The first ionization energy is 7.65 eV for magnesium, 13.62 eV for oxygen, 4.07 eV for francium and 7.90 eV for iron.